Task: estimate the r2SCAN+U result for LuTiO3 perovskite.
Answer: 5d orbital population per Lu atom (occupied states) 1.2, occupied Lu 5d band centre relative to the VBM -5.60 eV, 4f orbital population per Lu atom (occupied states) 14, occupied Lu 4f band centre relative to the VBM -4.74 eV, 3d orbital population per Ti atom (occupied states) 2.1 and occupied Ti 3d band centre relative to the VBM -3.62 eV

Q: What does DFT (r2SCAN) give for DyCu2InO4 (P-3m1)?
A: The average electron effective mass is 0.54 m_e.

Task: estimate the optB86b-vdW result for Mn2CoAl (F-43m) (+3% shear strain between [110] and [001]) (remark: doubtful: the run may have ended in a false, metastable or unconverged electronic or spin state).
Answer: net spin moment 1.68 Bohr magnetons per atom
Measurements on unstrained Mn2CoAl (inverse Heusler, F-43m) find a saturation moment per atom of 0.5 μB.

Task: estimate the DFT (LDA) result for Hg2Mn2STe3 (Pmmm) (remark: doubtful: it includes the strain energy of another functional's geometry).
Answer: formation energy 0.12 eV/atom

Q: What does r2SCAN with HSE06 band edges give for a Ca-site vacancy in Ca2HfO4 (Pbam)?
A: The number of unpaired electrons in the +2 charge state is 0.00, the number of unpaired electrons in the +1 charge state is 1, the number of unpaired electrons in the 0 charge state is 0.00, the number of unpaired electrons in the -1 charge state is 1 and the number of unpaired electrons in the -2 charge state is 0.00.

Task: estimate the r2SCAN + SOC result for holes in KNdTe2 (R-3m).
Answer: Seebeck coefficient S at T = 600 K and doping concentration 1e+18 cm⁻³ 506 uV/K, Seebeck coefficient S at T = 600 K and doping concentration 1e+19 cm⁻³ 312 uV/K, Seebeck coefficient S at T = 600 K and doping concentration 1e+20 cm⁻³ 147 uV/K and Seebeck coefficient S at T = 600 K and doping concentration 1e+21 cm⁻³ 55 uV/K

Q: What does HSE06+D3 give for C6H4F8N2O6 (P-1) ([100] axis strained uniaxially by -1%)?
A: The mean atomic volume is 10.7 Å3/atom.
As measured, unstrained C6H4F8N2O6 (P-1) has a volume of 11.69 Å³/atom (293 K, diffraction).

Task: estimate the DFT (r2SCAN) result for NaAuSn (Pnma).
Answer: mean atomic volume 23.3 Å3/atom
Experimentally, it has a volume of 22.83 Å³/atom (diffraction).

Task: estimate the DFT (r2SCAN) result for NiPt3B2 (Pm).
Answer: C11 238 GPa, C12 176 GPa, C13 205 GPa, C22 318 GPa, C23 181 GPa and C33 308 GPa

Q: What does hybrid DFT (HSE06) give for LaIn3Se6 (P2_1/m)?
A: The calculated bandgap is 1.00 eV.

Q: What does rVV10 give for Sb3GaSe2S2Te2 (Cm) (remark: without LO-TO splitting)?
A: The highest-frequency Γ mode without LO–TO splitting is 250 cm⁻¹.

Q: What does DFT (r2SCAN) give for Rb3TeF8 (I-42m)?
A: The separation of the two highest valence bands in the VBM spin channel is 2.16 eV.

Q: What does DFT (r2SCAN) give for Pd3Au3Hg2Cd5 (C2/m)?
A: The modulus of elasticity in shear is 18 GPa and the modulus of elasticity is 51 GPa.

Task: estimate the r2SCAN+rVV10 result for Ba2YMnS5 (Cmc2_1).
Answer: net spin moment 0.00 Bohr magnetons per atom

Q: What does DFT (r2SCAN) give for LaAg2Zn3 (P6/mmm)?
A: The electrical resistivity due to phonon scattering at 300 K in the direction of highest conductivity, calculated with r²SCAN is 21.73 micro-ohm cm, the ρ_max/ρ_min over crystal directions in r2SCAN is 1.23, the Ziman resistivity ρ_e-ph at T = 77 K (r²SCAN) is 5.18 micro-ohm cm, the phonon-limited (1/ρ)(dρ/dT) at T = 300 K from r2SCAN is 0.344 % per K, the electron momentum relaxation time at 300 K (Drude model) is 7.57 fs and the r2SCAN plasma frequency is 5.10 eV.

Q: What does r2SCAN+rVV10 shifted to the HSE06 gap give for C3H3N3O2 (P2_1/c)?
A: The threshold energy for direct absorption of 1 per micrometer is 3.39 eV, the calculated blueshift of the absorption onset from the bandgap is 0.01 eV, the threshold energy for direct absorption of 10 per micrometer is 3.54 eV, the direct absorption coefficient at 589 nm is 0.00 per μm and the ideal PCE at 0.5 μm absorber thickness (direct transitions only) is 1.7 %.

Q: What does r2SCAN+rVV10 give for LiTlHfCl6 (P-31c)?
A: The formation energy is -1.97 eV/atom.

Task: estimate the r2SCAN+rVV10 result for Ca3Ga2P4(10-1) surface (C2/c).
Answer: surface ionization potential 4.15 eV

Q: What does hybrid DFT (HSE06) give for ZnAlAsS (R3m)?
A: The calculated bandgap is 2.27 eV.

Q: What does DFT (r2SCAN) give for BaSr5Pt3 (P2/m)?
A: The formation energy is -0.70 eV/atom.

Task: estimate the DFT (r2SCAN) result for Ti4NbIn3(114) surface (I4/mmm).
Answer: surface energy 1.70 J/m²

Q: What does DFT (r2SCAN) give for La2PtCu5 (Cmcm)?
A: The D(E_F) with spin-orbit interaction is 0.49 per eV per atom and the E_coh (SOC) is 4.40 eV/atom.

Task: estimate the optPBE-vdW result for Y2RuZnC (P4/mmm).
Answer: DOS near E_F (about ±0.2 eV) 0.330 states/eV per atom

Q: What does hybrid DFT (HSE06) give for the Al-vacancy pair (Al_Sc–V_Sc) in cubic scandium oxide (remark: the host may rearrange around Al_Sc–v_Sc(+2); another spin is within 0.1 eV)?
A: The μ_spin(q = +2) is 1 μ_B.